First-principles data

r2SCAN run on LaCoAl5 (#123) finished: plasma frequency = 4.37 eV, rms Fermi velocity = 7.18 ×10⁵ m/s, resistivity times mean free path = 19.0 ×10⁻¹⁶ Ω m², lowest plasma frequency = 2.44 eV, highest plasma frequency = 5.07 eV, resistivity times mean free path along best axis = 14.2 ×10⁻¹⁶ Ω m²
r2SCAN run on Y2Pd4GaAl3 (#115) finished: absorption of a small sphere in water (400 to 700 nm) = 34 μm²/μm³, absorption of a small sphere in water (700 to 1350 nm) = 4.5 μm²/μm³
PBEsol+DMFT run on CoPt6In (#123), +1% biaxial strain in the (001) plane (remark: not the ground state) finished: largest lasting moment of a d shell in the paramagnet = 1.668 μB, largest instantaneous moment of a d shell = 1.914 μB
r2SCAN run on Ac2MgRhO6 (#14) finished: mean Bader basin volume (Mg) = 4.3 Å³, mean Bader basin volume (Rh) = 10.3 Å³, mean Bader basin volume (Ac) = 20.1 Å³, mean Bader basin volume (O) = 12.1 Å³
HSE06 run on Ca5(AsO4)3F (P-1), (001) surface, ending in CaF over As, from the bulk band edges finished: surface electron affinity = 1.12 eV
PBEsol ΔSCF, scaled to measurement run on K3GdF6 (P21/c) finished: estimated energy of Ce³⁺'s lowest 4f-5d absorption = 4.08 eV
r2SCAN run on Zr3O3N2 (Cmc21) finished: hole mass (along c) = 1.1 m_e, hole mass (along b) = 3.1 m_e, hole mass (along a) = 12 m_e
r2SCAN run on Cu3Zn2Al (#65) finished: elastic constant (C11) = 242 GPa, elastic constant (C12) = 38.8 GPa, elastic constant (C13) = 131 GPa, elastic constant (C22) = 242 GPa, elastic constant (C23) = 130 GPa, elastic constant (C33) = 144 GPa
r2SCAN run on FeCoGa2 (#123) finished: largest spin moment within a sphere = 2.37 μB
rev-vdW-DF2 run on W2VS4Se2 (#156), spins ferromagnetic finished: energy of formation = -0.86 eV/atom
PET-OMat-S (machine-learned potential) run on FeZnTi2O6 (R3) finished: shear modulus (Hill average) = 40.69 GPa, Young's modulus (Hill average) = 112.8 GPa, elastic constant C11 = 287.4 GPa, elastic constant C12 = 152.0 GPa, elastic constant C13 = 103.5 GPa, elastic constant C33 = 217.1 GPa
r2SCAN+U shifted to the HSE06 gap run on MnCr2Ti3(PO4)6 (#1) finished: refractive index at long wavelengths = 1.86, electronic permittivity = 3.46, refractive index at 589 nm = 1.72, birefringence at long wavelengths = 0.070, birefringence at 589 nm = 0.332, onset of direct absorption at 1 per μm = 1.84 eV
r2SCAN+U run on Tl3CeF6 (#14) finished: site moments (Ce) = 0.93 μB
r2SCAN+U run on Li2PbNpBr8 (#2) finished: magnetisation = 0.088 T
r2SCAN run on CaRhAl (#62) finished: interband ε2 (3 eV) = 9.1, interband ε2 (5 eV) = 4.1
r2SCAN+rVV10 run on Ba2Pt4SnBi3 (#115) finished: absorption of a small sphere in water (400 to 700 nm) = 22 μm²/μm³, absorption of a small sphere in water (700 to 1350 nm) = 7.3 μm²/μm³
r2SCAN run on YZnAl4 (#63) finished: volume = 18.3 Å³/atom
r2SCAN+U run on LiMn2O3 (#12) finished: net moment = 0.00 μB/atom
r2SCAN shifted to the HSE06 gap + spin-orbit coupling run on BiInSnBr6 (#163) finished: computed onset above band gap = 0.20 eV, onset of direct absorption at 10 per μm = 2.34 eV, direct absorption at 589 nm = 5.1 per μm, efficiency of an ideal solar cell 0.5 μm thick by direct absorption = 26.4 %
r2SCAN + spin-orbit coupling run on SrZrO3 (#74), holes finished: highest power factor over relaxation time (300 K) = 32 ×10¹⁰ W/(m K² s), highest power factor over relaxation time (600 K) = 56 ×10¹⁰ W/(m K² s), highest power factor over relaxation time (900 K) = 67 ×10¹⁰ W/(m K² s)
r2SCAN+U run on FeSnF6 (#2) finished: nearest neighbours (Sn–F) = 1.97 Å, nearest neighbours (Fe–F) = 2.04 Å
r2SCAN run on Ba2HoCu3O6 (#123) finished: nearest neighbours (Cu–O) = 1.80 Å, nearest neighbours (Ho–O) = 2.38 Å, nearest neighbours (Ba–O) = 2.76 Å
r2SCAN+D4 run on ZnBr2 (I41/acd) finished: volume = 29.4 Å³/atom; vs expt.: volume = 29.42 Å³/atom (diffraction)
r2SCAN run on GaIrO4 (110) surface (#109), terminated by 2 O, with GaIr beneath finished: tensile surface stress averaged over directions = 1.8 N/m